LiMnAs (space group P4/nmm), +2% uniaxial strain along [110] / DFT (PBEsol) / magnetic moment: 0.5 μB/atom
Cu2GeTe3 (space group Imm2) / rev-vdW-DF2 / density: 5.94 g/cm³ / energy above competing phases: 21 meV/atom / states at Fermi level: 0.20 per eV per atom [experiment: Cu2GeTe3 (diamond type): density 6.14 g/cm³ (experimental)]
ordered Ga0.5Al0.5F2 (space group C2/c) / r2SCAN+rVV10 / magnetic moment: 0.0 μB/atom
TlMg2Y3 (space group P-3m1) / DFT (PBEsol) / bulk modulus: 52 GPa
KMoF4 (space group P21/c) / r2SCAN+U (remark: the magnetic order is undecided) / magnetic moment: 0.0 μB/atom
Cr2RbSbTe2 (space group P6_3/mmc) / r2SCAN+rVV10 / volume: 27 Å³/atom
BaCa(O2)2 (space group C2/m) / the Bethe-Salpeter equation (on r2SCAN's bands) / binding energy of the lowest singlet exciton by the Bethe-Salpeter equation: 0.973 eV / height of the lowest singlet exciton above the lowest triplet: 981.1 meV
PtCuAg (space group F-43m) / EAM (force field) / lowest optical phonon at the zone centre (negative if imaginary): 134.9 cm⁻¹
PdRb2I5 (space group C2/m) / r2SCAN meta-GGA / density: 4.34 g/cm³ / energy above competing phases: 14 meV/atom / cohesive energy: 2.46 eV/atom
Be2NaP2 (space group P-3m1) / r2SCAN meta-GGA / volume: 16 Å³/atom
InSbO4 (space group P2/c) / optB86b-vdW / magnetic moment: 0.0 μB/atom
BiSbSeTe2 (space group C2/m), 2D slab, layer count 2 / PBE+D3(BJ) / cleavage energy: 0.4 J/m2
B2 ZnY (space group Pm-3m), [001] axis strained by +3%, remaining dimensions unchanged / DFT-LDA / density of states within about 0.2 eV of the Fermi level: 1.167 states/eV per atom / mean Fermi velocity: 2.778 10⁵ m/s / energy relative to the unstrained cell: 4.592 meV/atom / uniaxial stress, positive in tension: 2.844 GPa
NbBr2F2 (space group Cmmm) / rev-vdW-DF2 / magnetic moment: 0.0 μB/atom
MnPtF6 (space group R-3) / r2SCAN+U / density: 5.72 g/cm³ / energy above competing phases: -39 meV/atom [experiment: density 5.64 g/cm³ (LiSbF6 type, powder)]
SiO2 (space group C222_1) / r2SCAN0 / magnetic moment: 0.0 μB/atom
Li7B4AsO12 (space group P2) / HSE06 hybrid DFT / calculated least direct gap: 4.51 eV
cubic AlAs / DFT (PBE) / volume: 23 Å³/atom [experiment: volume 22.67 Å³/atom (diffraction)]
V2TeI2 (space group P6_3/mmc) / r2SCAN meta-GGA / density: 5.40 g/cm³ / energy above competing phases: 6 meV/atom / cohesive energy: 3.59 eV/atom
RbB2F7 (space group P1) / r2SCAN+rVV10 / formation energy: -3.2 eV/atom
RbKAu2S6 (space group C2) / r2SCAN+rVV10 / density: 4.49 g/cm³ / energy above competing phases: 46 meV/atom / cohesive energy: 3.30 eV/atom
Rb2Lu2TeS3 (space group R3m) / r2SCAN+rVV10 / density: 5.54 g/cm³ / energy above competing phases: 33 meV/atom / cohesive energy: 4.78 eV/atom
Zn2CaP2 (space group P-3m1) / DFT (PBEsol) / lowest optical phonon at the zone centre (negative if imaginary): 92.90 cm⁻¹ / mean lattice thermal conductivity at 300 K: 6.763 W/(m K) / lattice thermal conductivity across the c axis at 300 K: 7.640 W/(m K) / lattice thermal conductivity along the c axis at 300 K: 5.009 W/(m K) / mean lattice thermal conductivity at 300 K with a single isotope of each element: 6.987 W/(m K) [experiment: thermal conductivity 3.3 W/(m K) (295 K, experimental lattice thermal conductivity)]
In2GaP3 (space group I-4m2) / DFT (PBEsol) / elastic constant C13: 55.22 GPa / elastic constant C33: 105.9 GPa / elastic constant C44: 48.12 GPa / Poisson's ratio (Hill average): 0.279 / Vickers hardness (empirical estimate): 5.595 GPa / longitudinal speed of sound in a polycrystal: 5.121 km/s